Calculated properties

We ran r²SCAN on RhZn2Al6 in P-62m and found that its ħω_p is 6.23 eV, its root-mean-square Fermi velocity is 8.47 ×10⁵ m/s, its figure of merit ρ0λ is 12.3 ×10⁻¹⁶ Ω m², its plasma frequency along the direction where it is lowest is 4.97 eV, its ħω_p (max) is 8.18 eV and its resistivity–mean free path product along the best axis is 7.74 ×10⁻¹⁶ Ω m².
When CsBO2 in R-3c is calculated with r²SCAN, the cell volume per atom is 18.9 A^3/atom. As measured, it has a volume of 18.71 Å³/atom (diffraction).